Task: estimate the r2SCAN result for Ca2Cu3AgSb4 [P-4m2].
Answer: L* value 71, a* coordinate in CIELAB color space -1, CIE 1976 b* coordinate -6 and CIELAB chroma C* 6

Q: What does r²SCAN+rVV10 with HSE06 band edges give for c-BN(100) grown on PrOI(001) (remark: 4f levels left out)?
A: The band offset VBM(BN) − VBM(PrOI) is 0.423 eV and the band offset CBM(BN) − CBM(PrOI) is 1.89 eV.

Task: estimate the r2SCAN result for Ba3Rh2MoO9 [P63/mmc].
Answer: Ba 5p orbital occupancy per atom 5.9, barycentre of the filled part of the Ba 5p band referenced to the valence band edge Ev -12.05 eV, Rh 4d orbital occupancy per atom 7.2, barycentre of the filled part of the Rh 4d band referenced to the valence band edge Ev -2.79 eV, Mo 4d orbital occupancy per atom 3.5 and barycentre of the filled part of the Mo 4d band referenced to the valence band edge Ev -5.69 eV

Task: estimate the r2SCAN result for orthorhombic Ru6Ta5Ge [Immm].
Answer: atomic volume 15.3 Å³ per atom

Task: estimate the r²SCAN+rVV10 result for orthorhombic MgCaSrSbP [Cmc21].
Answer: atomic volume 28.5 Å³ per atom

Task: estimate the r2SCAN result for tetragonal Cu2TlSe2 [I4/mmm].
Answer: bulk modulus B0 43 GPa

Task: estimate the r2SCAN result for tetragonal Bi2YO4Cl [P4/mmm].
Answer: bulk modulus divided by modulus of rigidity 1.90, vl 4.19 km s⁻¹, speed of sound (transverse waves) 2.33 km s⁻¹, average sound speed v_avg 2.59 km s⁻¹, Debye temperature 302 K and minimum lattice thermal conductivity κ_min 0.75 W/m-K

Q: What does r2SCAN give for rhombohedral Zn2Au4ScLa [R-3m]?
A: The principal component of the electric field gradient at the lanthanum site is -4.36 ×10²¹ V/m², the asymmetry parameter η of the La EFG tensor is 0.00, the abs(CQ) for La is 21.7 MHz, the max. NQR freq. (La) is 4.65 MHz, the principal component of the electric field gradient at the scandium site is 0.07 ×10²¹ V/m² and the asymmetry parameter η of the Sc EFG tensor is 0.00.

Task: estimate the r2SCAN result for orthorhombic FeGeOTe [P212121].
Answer: Néel temperature 317 K, mean-field ordering temperature 465 K, ΘCW -510 K, magnon energy bandwidth 64 meV, largest spin-wave velocity 32 km s⁻¹ and lowest magnon propagation speed 23 km s⁻¹

Task: estimate the r2SCAN result for hexagonal Zn2Ti3Zr3Si [P-62m].
Answer: atomic volume 18.1 Å³ per atom

Task: estimate the r²SCAN+rVV10 and r²SCAN result for Cd2GeSiAs4 [I-4] (remark: signs depend on the cell's orientation).
Answer: piezoelectric coefficient e14 0.15 C/m2, piezoelectric coefficient e15 0.02 C/m2, piezoelectric coefficient e31 -0.02 C/m2 and piezoelectric coefficient e36 -0.10 C/m2

Q: What does r2SCAN give for CsTb7Ni4Cu12Si14Sb2 [P4/mmm]?
A: The formation energy ΔEcp relative to the most competing phases is 17 meV atom⁻¹ and the density of states at the Fermi energy is 0.36 per eV per atom.

Task: estimate the r²SCAN+rVV10 with HSE06 band edges result for Ag(001) on Zr-ended SrZrO3(010) (orthorhombic perovskite structure).
Answer: ΦBn 1.98 eV

Task: estimate the r2SCAN result for orthorhombic Zn6Ba5 [Cmmm].
Answer: total magnetic moment per atom 0.00 μB per atom

Q: What does r²SCAN+U give for tetragonal FeCdK2O4 [I-4]?
A: The hull distance is 51 meV atom⁻¹ and the ρ_calc is 4.01 g/cc.

Task: estimate the r²SCAN+U result for trigonal ScCoKF6 [P312].
Answer: energy separation to the next valence band of the same spin 0.00 eV and separation of the valence-band edges of the two spin channels 0.92 eV

Task: estimate the r2SCAN result for hexagonal TaK3F8 [P63mc].
Answer: Fröhlich coupling constant α for electrons 34.3 and average LO phonon energy 40 meV

Task: estimate the HSE06 result for Hf3ZrN4 [P4/mmm].
Answer: calculated electronic band gap 0.00 eV

Q: What does r²SCAN with HSE06 band edges give for C(O) in H-type La2Si2O7 (most favourable growth environment for this defect, position 2i, (x, y, z) = (0.3, 0.9, 0.98)) (remark: further charges may be stable)?
A: The formation energy at the VBM for charge state -2 is 10.89 eV.

Task: estimate the HSEsol result for SnGe [P63/mmc].
Answer: calculated electronic band gap 0.00 eV

Q: What does r2SCAN give for Ba2DyBiO6 [Fm-3m] (remark: has imaginary modes; without LO-TO splitting)?
A: The maximum zone-center phonon frequency (no LO-TO splitting) is 722 cm^-1.

Task: estimate the r2SCAN result for rhombohedral SnSrF6 [R-3].
Answer: electron effective mass m* 0.63 m_0

Q: What does r2SCAN give for SrAgCu2F8 [I-4]?
A: The atomic volume is 12.9 Å³ per atom.

Task: estimate the r2SCAN result for tetragonal GaPd12La3 [P4/mmm].
Answer: ⟨ε2^inter⟩ (800–2500 nm) 20

Task: estimate the r2SCAN result for tetragonal TaHfSi2As2 [P4mm].
Answer: density of states at the Fermi energy 0.23 per eV per atom

Q: What does r²SCAN + spin-orbit coupling give for monoclinic LaAs2 [P21/c] (remark: The undoped crystal's own electrons and holes change the coefficient by 10 μV/K or more up to 10¹⁸ per cm³ at 300 K, up to 10¹⁹ at 600 K and up to 10²⁰ at 900 K, and the second set's often at heavier doping and lower temperature too. Those values, of which some even have their sign reversed, hang on the gap, and on giving electrons and holes the same relaxation time. r2SCAN usually makes a gap too narrow. HSE06 gives these bands a gap of 0.37 eV)?
A: The electrical conductivity per relaxation time σ/τ of the undoped material at 300 K is 0.0093 ×10¹⁸ per Ω m s, the electrical conductivity per relaxation time σ/τ of the undoped material at 600 K is 0.41 ×10¹⁸ per Ω m s and the electrical conductivity per relaxation time σ/τ of the undoped material at 900 K is 1.8 ×10¹⁸ per Ω m s.

Task: estimate the r²SCAN + spin-orbit coupling result for hexagonal Pd3Co [P63/mmc].
Answer: magnetocrystalline anisotropy coefficient 1.37 MJ/m³, E_MAE 0.49 meV per magnetic atom, anisotropy field 5.5 T, magnetic hardness parameter √(K/(μ₀M_s²)) 2.08, theoretical maximum energy product 80 kJ/m³ and spin magnetization 0.63 T
Measurements on Co0.25Pd0.75 (alloy, Fm-3m) find a magnetic anisotropy constant of 0.07 MJ/m³ (perpendicular film anisotropy Ku = MsHk/2, 50 nm sputtered film on MgO seed, nominal composition, approximate). Measurements on Pd3Co (phase not stated) find a saturation moment per atom of 0.85 μB (extrapolated to 0 K and infinite field, magnetic induction).

Q: What does r²SCAN+U give for tetragonal MnCsF4 [P4/n]?
A: The T_Curie is 60 K, the mean-field ordering temperature is 147 K, the ΘCW is 147 K and the magnon energy bandwidth is 37 meV.
In the lab, it shows a Curie temperature of 18.9 K. In the lab, MnCsF4 (phase not stated) shows a Curie-Weiss temperature of 27 K (powder, magnetic susceptibility).

Q: What does r²SCAN+rVV10 give for monoclinic C12H9I2N3Pb [Cc]?
A: The conduction-band density-of-states effective mass is 7.5 m_0, the effective density of states at the conduction band edge at 300 K is 5.2e+20 cm^-3, the energy separation to the next conduction band is 0.00 eV, the hole effective mass is 2.8 m_0, the effective hole mass for density of states calculations is 2.4 m_0 and the effective density of states for holes at T = 300 K is 9.3e+19 cm^-3.

Task: estimate the r²SCAN + spin-orbit coupling result for monoclinic InAgSeS [Cc] (remark: The undoped crystal's own electrons and holes change the coefficient by 10 μV/K or more up to 10¹⁹ per cm³ at 900 K, and the second set's often at heavier doping and lower temperature too. Those values, of which some even have their sign reversed, hang on the gap, and on giving electrons and holes the same relaxation time. r2SCAN usually makes a gap too narrow. HSE06 gives these bands a gap of 1.22 eV).
Answer: σ/τ (undoped, best-conducting axis, 600 K) 0.0079 ×10¹⁸ per Ω m s, σ/τ (undoped, best-conducting axis, 900 K) 0.13 ×10¹⁸ per Ω m s, undoped electrical conductivity over relaxation time along the second principal axis at 600 K 0.0071 ×10¹⁸ per Ω m s, undoped electrical conductivity over relaxation time along the second principal axis at 900 K 0.12 ×10¹⁸ per Ω m s, electrical conductivity divided by relaxation time (undoped, third-best conducting axis, 600 K) 0.0063 ×10¹⁸ per Ω m s and electrical conductivity divided by relaxation time (undoped, third-best conducting axis, 900 K) 0.10 ×10¹⁸ per Ω m s

Task: estimate the r²SCAN+rVV10 result for TlMgSbI6 [P312].
Answer: hull distance 42 meV atom⁻¹, cohesive energy 2.44 eV per atom, ρ_calc 4.97 g/cc and ΔEf with SOC -0.664 eV per atom

Task: estimate the r²SCAN+rVV10 result for monoclinic ScY2LaTe4 [P2/m].
Answer: absorptive part of the interband relative permittivity at 0.5 eV 10, absorptive part of the interband relative permittivity at 0.75 eV 4.9, absorptive part of the interband relative permittivity at 1 eV 4.0, absorptive part of the interband relative permittivity at 1.25 eV 3.4, absorptive part of the interband relative permittivity at 1.5 eV 3.0 and absorptive part of the interband relative permittivity at 2 eV 3.0